First-principles data

[PBEsol] LaSeCl (100) surface [Pnma], 11.3 Å film: surface electron affinity = 4.42 eV
[HSE06] Li3VO4·8H2O [P1]: calculated band gap = 5.77 eV
[r2SCAN] La4MgRu2 [P1]: volume = 29.8 Å³/atom
[r2SCAN+rVV10] ordered Sr0.75Ca0.25S [P4/mmm]: energy above hull = 19 meV/atom, cohesive energy = 5.01 eV/atom, density = 3.42 g/cm³
[r2SCAN] Pd6Ag2Ge [P-62m]: interband ε2 (0.5 eV) = 78, interband ε2 (0.75 eV) = 41, interband ε2 (1 eV) = 35, interband ε2 (1.25 eV) = 36, interband ε2 (1.5 eV) = 24, interband ε2 (2 eV) = 17
[r2SCAN] Na2LiTaNb2O6 [P3m1]: density = 6.84 g/cm³, energy above competing phases = 12 meV/atom, cohesive energy = 5.96 eV/atom
[r2SCAN] Ca3YSn12 [P4/mmm]: reflectance (450 nm) = 76 %, reflectance (550 nm) = 82 %, reflectance (633 nm) = 82 %, reflectance (650 nm) = 82 %
[r2SCAN+rVV10] rhombohedral TlBiTe2 (10-14) on tetragonal HgCdTe2 (100) [zincblende (110)], coincidence cell 3: work of separation = 0.442 J/m², shortest distance across = 2.88 Å, interface dipole = -0.297 eV
[r2SCAN] Tl2BiW3O12 [R-3m]: site moments (Bi) = 0.09 μB
[r2SCAN+rVV10] NaCl-type lutetium bismuthide: nearest neighbours (Lu–Bi) = 3.08 Å
[r2SCAN+rVV10] As2S1.875O1.125 [P21/c], random solid solution (remark: The cell didn't keep the structure that is given, since its atoms moved up to 1.7 Å from their sites and it was strained by 7%, so its values are those of a distorted form): mixing energy = 71.1 meV/atom, interaction parameter = 0.506 eV per shared site, density = 3.29 g/cm³, volume above Vegard's law = 12.8 %
[r2SCAN+SOC] FeTa2S6 [Cm], electrons as charge carriers (remark: The undoped crystal's own electrons and holes change the coefficient by 10 μV/K or more up to 10¹⁸ per cm³ at 900 K, and the second set's often at heavier doping and lower temperature too. Those values hang on the gap, and on giving electrons and holes the same relaxation time. r2SCAN usually makes a gap too narrow): Seebeck coefficient at 300 K (doping 1e+18 per cm³) = -721 μV/K, Seebeck coefficient at 300 K (doping 1e+19 per cm³) = -523 μV/K, Seebeck coefficient at 300 K (doping 1e+20 per cm³) = -332 μV/K, Seebeck coefficient at 300 K (doping 1e+21 per cm³) = -163 μV/K
[r2SCAN] RaCa2In6O12 [P-6]: volume = 13.3 Å³/atom
[PET-OMat-S (machine-learned potential)] Rb2SeBr4 [I4/mmm]: lowest optical phonon at the zone centre (negative if imaginary) = 26.51 cm⁻¹
[r2SCAN+SOC] Ca2FeAgN [P4/mmm]: orbital moments (spins along c, Fe) = 0.066 μB
[HSE06] CsGeTeS2 [P1]: calculated smallest direct gap = 2.200 eV
[r2SCAN+rVV10] monoclinic InTaO4 (010) on hexagonal GaN (10-10): work of separation = 2.30 J/m², shortest distance across = 1.91 Å, interface dipole = -0.785 eV
[r2SCAN+rVV10] CuInSiTe4 [I-4]: energy above hull = 18 meV/atom, cohesive energy = 3.31 eV/atom, density = 5.51 g/cm³, formation energy with spin-orbit coupling = -0.215 eV/atom
[r2SCAN+rVV10] Y6SbTe3S2 [C2/m]: wavelength (dip in reflectance) = 460 nm, reflectance (dip in reflectance) = 24 %
[HSE06] β-Ga2O3 [C2/m], Fe on Ga's site next to interstitial Li: transition level above valence band (+2/+1) = 0.32 eV, transition level below conduction band (+2/+1) = 3.86 eV, transition level above valence band (+1/0) = 3.11 eV, transition level below conduction band (+1/0) = 1.08 eV
[r2SCAN] ZrMnAl [Imma]: elastic constant (C11) = 203 GPa, elastic constant (C12) = 31.5 GPa, elastic constant (C13) = 28.2 GPa, elastic constant (C22) = 212 GPa, elastic constant (C23) = 45.7 GPa, elastic constant (C33) = 187 GPa
[r2SCAN] WRu3Si2 [P4/mmm]: volume = 13.1 Å³/atom
[HSE06, as a correction to r2SCAN] MnGe2O6 (110) surface [P42/mnm]: surface ionisation energy by HSE06 = 9.07 eV, surface electron affinity by HSE06 = 6.07 eV
[HSE06] MgTaCoZn [F-43m]: calculated least direct gap = 1.18 eV, calculated band gap with spin-orbit coupling = 0.82 eV
[r2SCAN+D3(BJ)] PdCu2Cd2 [R-3m]: formation energy = -0.08 eV/atom
[HSE06] Li2SnTeO6 [P-31c]: calculated least direct gap = 4.70 eV, calculated band gap with spin-orbit coupling = 4.57 eV; vs experiment: Li2SnTeO6 (Pnn2): band gap = 4.0 eV
[r2SCAN+SOC] Rb2LiAsO4 [Cmc21]: valence spin splitting = 0.00 meV, conduction spin splitting = 0.00 meV
[r2SCAN+rVV10] P2Se [P21/m], at 600 K: median speed (heat carriers along the best direction) = 2.4 km/s, median lifetime (heat carriers along the best direction) = 4.8 ps
[r2SCAN+U and HSE06] orthorhombic FeAlO3: strongest infrared line = 554 cm-1, strongest infrared line's intensity = 419 km/mol, total infrared intensity = 4512 km/mol, highest polar longitudinal frequency = 859 cm-1
[r2SCAN] BaMgIn [C2/m]: states at the Fermi level = 0.81 per eV per atom
[r2SCAN+rVV10] amorphous Zr57Ta27Al16 oxide (remark: a learned potential made the glass; this method failed its lab check; its conductivities tend to be low): Allen-Feldman thermal conductivity (100 K) = 0.436 W/(m K), Allen-Feldman thermal conductivity (150 K) = 0.620 W/(m K), Allen-Feldman thermal conductivity (200 K) = 0.756 W/(m K), Allen-Feldman thermal conductivity (250 K) = 0.855 W/(m K), Allen-Feldman thermal conductivity (400 K) = 1.02 W/(m K), Allen-Feldman thermal conductivity (500 K) = 1.07 W/(m K)
[r2SCAN] Li7Ge2 [Cmmm]: interband ε2 (0.5 eV) = 4.4, interband ε2 (0.75 eV) = 7.4, interband ε2 (1 eV) = 14, interband ε2 (1.25 eV) = 12, interband ε2 (1.5 eV) = 13, interband ε2 (2 eV) = 20